[measured] Ge2Mo (Pnma, Z = 4, diffraction): cell volume V = 187.9 Å³, or 15.65 Å³ per atom
[measured] CsSbClF3 (I-42m, Z = 8, diffraction): cell volume V = 1142 Å³, or 23.79 Å³ per atom
[measured] AuMn2 (MoSi2 type, I4/mmm, Z = 2, powder, sample with 67.4 at.% Mn): cell volume V = 94.57 Å³, or 15.76 Å³ per atom
[measured] CaF2 (Fm-3m, 12 atoms per cell, diffraction): cell volume V = 163 Å³, or 13.58 Å³ per atom